Computed values

Crystal  Symmetry  Case  Functional  Volume [Å³ per atom]  experimental value
NiGe  P4/nmm, tetragonal  -  r2SCAN  13.0  NiGe (Pnma): volume = 13.40 Å³/atom (diffraction)
Pt6AlIn  P4/mmm  P4/mmm order with 33% unlike pairs  r2SCAN  15.4  -